We ran PBE on hexagonal titanium diberyllide [P6/mmm, No. 191] and found that its net moment is 0.0 μB per atom.
We ran HSE06@PBE on tetragonal hafnium zirconium oxide HfZr3O8 [I-42m, No. 121] and found that its theoretical band gap is 6.2 eV.
When trigonal lithium zirconium sulfide LiZrS2 [P-3m1, No. 164] is calculated with PBEsol, the volume is 17 Å³ per atom.
We ran PBEsol+DMFT at 600 K with U = 7.5 eV on rutile vanadium dioxide [P4_2/mnm, No. 136] (u: 7.5, double counting: following, kelvin: 600) and found that its magnetic ions' share of the states at the poorer edge of the gap by DMFT, taken as 0 if there is no gap or a wide band sets it is 0.0 %.
When TiNbSi [P3m1] is calculated with r²SCAN, the lowest optical phonon at the zone centre (negative if imaginary) is 195.8 cm⁻¹.
When rhombohedral KLaPt4 intermetallic [R-3m, No. 166] is calculated with r2SCAN+rVV10, the net moment is 0.0 μB per atom.
When a gallium substitutional on germanium (Ga_{Ge}) in monoclinic GeSSe [Cc, No. 9] (dopant: Ga, 25%) is calculated with HSE06, the theoretical widest gap near the Fermi level is 1.704 eV, the theoretical gap between filled and empty levels is 0.702 eV, the net spin moment of the cell is 0.986 μB and the largest spin moment on one atom is 0.314 μB.
We ran r²SCAN on LiAuSn [P63/mmc] and found that its theoretical band gap is 0.0 eV.
We ran r2SCAN+rVV10 on cubic rubidium sodium thallium bromide Rb2NaTlBr6 [Fm-3m, No. 225] and found that its hole mass in the heaviest direction is 1.84 mₑ, its holes' distance to the next band at their edge is 0.00 eV, its electrons' least distance to the next band, among the states near their edge is 3.70 eV, its holes' least distance to the next band, among the states near their edge is 0.00 eV, its distance from the electrons' edge to the other spin's is 0.00 eV and its distance from the holes' edge to the other spin's is 0.00 eV.
When monoclinic iridium bismuth iodide Ir2Bi7I3 [Cm, No. 8] is calculated with r2SCAN+rVV10, the energy of formation is -0.1 eV per atom.
When orthorhombic strontium chloride [Pnnm, No. 58] is calculated with LDA (VWN), the theoretical smallest direct gap is 4.982 eV. Experiment gives SrCl2 (Fm-3m) a band gap of 7.5 eV (Cl K and L2).
We ran PBEsol on rhombohedral gallium aluminum nitride GaAlN2 [R-3m, No. 166] (under biaxial strain of -1% in the (11-20) plane) and found that its theoretical band gap is 2.3 eV.
We ran PBE on NaCN [P63mc] and found that its density is 1.26 g/cm³ and its cohesive energy is 4.90 eV/atom. In the lab, NaCN (cubic, Fm-3m) shows a density of 1.595 g/cm³ (293 K).
We ran PBEsol on zinc-blende BP [F-43m] (-1.5% biaxial strain in the (001) plane) and found that its mean electronic relative permittivity is 9.308, its long-wavelength refractive index (mean over directions) is 3.051 and its birefringence (extraordinary less ordinary index) is 0.056. In experiments on unstrained BP (F-43m), the refractive index is 3.26 (at 514.5 nm, 298 K, Brewster angle). In experiments on unstrained BP (zincblende, F-43m), the electronic permittivity is 8.6.
When CrVO4-type gallium phosphate [Cmcm, No. 63] is calculated with HSE06, the theoretical least direct gap is 5.56 eV, the density is 4.38 g/cm³ and the energy above competing phases is 74 meV/atom. In experiments on GaPO4 (P3121), the band gap is 7.1 eV and the density is 3.57 g/cm³.
We ran r2SCAN+rVV10 on hexagonal barium indium antimonide BaIn2Sb2 [P6_3/mmc, No. 194] and found that its density is 5.74 g/cm³, its energy above competing phases is -19 meV/atom, its cohesive energy is 3.28 eV/atom and its states at Fermi level is 0.00 per eV per atom.
When trigonal platinum beryllium silicide Pt2Be2Si [P3m1, No. 156] is calculated with r²SCAN, the density is 11.02 g/cm³, the energy above competing phases is 44 meV/atom, the cohesive energy is 5.36 eV/atom and the states at Fermi level is 0.24 per eV per atom.
When hexagonal scandium niobium boride ScNbB4 [P6/mmm, No. 191] is calculated with r2SCAN, from the optical spectrum, the plasma energy of the free electrons is 4.40 eV.
We ran PBEsol on wurtzite GaP [P63mc] (+1% biaxial strain in the (0001) plane) and found that its energy relative to the unstrained cell is 2.499 meV/atom and its mean in-plane stress, positive in tension is 1.893 GPa.
When rhombohedral lithium indium tungsten oxide Li3In3W2O12 [R3, No. 146] is calculated with r²SCAN, the static permittivity is 24.
When triclinic rubidium niobate is calculated with HSE06, the theoretical band gap is 5.1 eV.
When trigonal GeSi3 [P3m1, No. 156] (-3% biaxial strain in (0001), no Poisson relaxation) is calculated with GW (G₀W₀@PBE), the theoretical smallest direct gap is 1.732 eV.
We ran PET-OMAD-S (machine-learned potential) on tetragonal ditantalum silicide [I4/mcm, No. 140] (+3% biaxial strain in (110), no Poisson relaxation) and found that its energy relative to the unstrained cell is 35.60 meV/atom and its mean in-plane stress, positive in tension is 11.26 GPa.
We ran r²SCAN on epsilon-ZrH2 [I4/mmm] (at 8 GPa) and found that its volume is 9 Å³ per atom. In experiments on ZrH2 (I4/mmm) at ambient pressure, the volume is 9.13 Å³/atom (diffraction).
When monoclinic magnesium beryllium chloride MgBe2Cl6 [C2/m, No. 12] is calculated with r²SCAN, the electronic permittivity is 2.91.
We ran r²SCAN on MnP-type ZrTe [Pnma] and found that its net moment is 0.0 μB per atom.
We ran r²SCAN on orthorhombic thorium niobium tin germanide Th3NbSn4Ge [Cmcm, No. 63] and found that its density is 9.49 g/cm³, its energy above competing phases is 41 meV/atom, its cohesive energy is 5.16 eV/atom and its states at Fermi level is 0.43 per eV per atom.
We ran LDA on hcp hafnium (pressurized to 3 GPa) and found that its density of states within about 0.2 eV of the Fermi level is 0.799 states/eV per atom and its mean Fermi velocity is 3.404 10⁵ m/s.
We ran r2SCAN+rVV10 on SrCoSi [P4/nmm] and found that its density is 4.30 g/cm³, its energy above competing phases is -4 meV/atom, its cohesive energy is 4.34 eV/atom and its states at Fermi level is 0.47 per eV per atom.
When rhombohedral calcium hafnate [R3c, No. 161] is calculated with PBE0, the volume is 13 Å³ per atom.
When tetragonal Ga4B6P7O28(PO4)3 [P-4, No. 81] is calculated with r²SCAN, the net moment is 0.0 μB per atom.
We ran r2SCAN, harmonic on SrZnPH [P4/nmm] and found that its mean force constant of Sr by r2SCAN is 84 N/m.